Simulation summary

r2SCAN run on tetragonal TiZr2Sb in I-4, #82 finished: formation energy = -0.50 eV per atom
r2SCAN run on cubic ReFeBa2O6 in Fm-3m, #225 finished: largest atomic moment = 3.72 μB, magnetisation = 0.27 T, size of the spin polarisation at Fermi level = 100 %, lead of parallel spins over the best other order = 56 meV per magnetic atom; vs experimental value: saturation moment per atom 0.304 μB (cubic double perovskite, polycrystal, low temperature)
PBEsol run on α-AlF3 in R-3c finished: lattice constant a = 4.946 Å, lattice constant c = 12.51 Å, density = 3.157 g/cm³, mean distance to the nearest neighbour = 1.808 Å, mean distance from Al to its 6 nearest neighbours = 1.808 Å; vs experimental value: a = 4.931, c = 12.446 Å (diffraction), density 3.07 g/cm³ (288 to 298 K)
r²SCAN+rVV10 run on orthorhombic MgSr2As2 in Cmc2_1, #36 finished: density = 4.07 g/cm³, energy above competing phases = -22 meV/atom, cohesive energy = 3.65 eV/atom
HSE06 run on Al2AsP in I-42d finished: volume = 21.7 Å³ per atom
PET-OMat-S (machine-learned potential) run on Ca2LaTaO6 in I4/m finished: lowest optical phonon at the zone centre (negative if imaginary) = -194.4 cm⁻¹
PBE+D4 run on GaAl3N4 in Pm, +1% biaxial strain in the (010) plane finished: hole mass (harmonic mean over directions) = 0.714 m_e
PBE run on InAlN2 in Pmn21, at 4.5 GPa finished: calculated band gap = 1.08 eV; vs experimental value: Al0.5In0.5N (alloy, wurtzite, P63mc): optical gap 2.56 eV (film, sputtered on sapphire, degenerate n-type 10^20-10^21 cm-3, Burstein-Moss shifted)
r2SCAN run on monoclinic BiNaK2O4 in P2/c, #13 finished: density = 5.02 g/cm³, energy above competing phases = -3 meV/atom, cohesive energy = 3.52 eV/atom
r2SCAN run on monoclinic AgAsP3Br in P2_1, #4 finished: density = 4.16 g/cm³, energy above competing phases = 21 meV/atom, cohesive energy = 3.01 eV/atom
vdW-DF3-opt2 run on ZrTeI in Pmmn finished: formation energy = -0.93 eV per atom
rev-vdW-DF2 run on BaPbO2 in Cc finished: density = 7.77 g/cm³, energy above competing phases = -20 meV/atom
r²SCAN+rVV10 run on orthorhombic Ru3Hf2ScSi3 in Ima2, #46, without spin polarization finished: density = 9.47 g/cm³, cohesive energy = 6.79 eV/atom, states at Fermi level = 0.308 per eV per atom
HSE06@PBE run on zinc-blende BeS finished: calculated band gap = 4.10 eV; vs experimental value: band gap 5.5 eV
LDA run on tetragonal Al2TaW in P4/mmm, #123 finished: density of states within about 0.2 eV of the Fermi level = 0.603 states/eV per atom, mean Fermi velocity = 4.778 10⁵ m/s
PBE run on orthorhombic NiAgF3 in Pnma, #62 finished: density = 5.86 g/cm³, energy above competing phases = -7 meV/atom, cohesive energy = 3.56 eV/atom
r2SCAN run on orthorhombic RhCaSi in Pnma, #62 finished: density = 5.28 g/cm³, energy above competing phases = 57 meV/atom, cohesive energy = 4.91 eV/atom, states at Fermi level = 0.43 per eV per atom
PBE run on trigonal Hf2ZrBa3O9 in P-3m1, #164 finished: elastic constant C44 = 103.4 GPa
r²SCAN+U run on SrTiF6 in R-3m finished: density = 4.00 g/cm³, energy above competing phases = -71 meV/atom
PBEsol run on WRu2Ag in Fm-3m finished: formation energy = 0.36 eV per atom
r2SCAN run on orthorhombic MnCuO3 in Cmmm, #65 finished: largest atomic moment = 2.46 μB, magnetisation = 0.49 T, size of the spin polarisation at Fermi level = 41 %, lead of parallel spins over the best other order = 31 meV per magnetic atom
r2SCAN run on zinc-blende GaAs in F-43m finished: calculated smallest direct gap = 0.945 eV; vs experimental value: band gap 1.42 eV (zincblende, 298 K)
r2SCAN run on orthorhombic BaZn2B2O6 in P2_12_12_1, #19 finished: density = 4.61 g/cm³, energy above competing phases = 0 meV/atom, cohesive energy = 5.56 eV/atom
r2SCAN run on hexagonal Os4Hf9Si in P6_3/mmc, #194 finished: density = 14.81 g/cm³, energy above competing phases = 147 meV/atom, cohesive energy = 7.21 eV/atom, states at Fermi level = 0.92 per eV per atom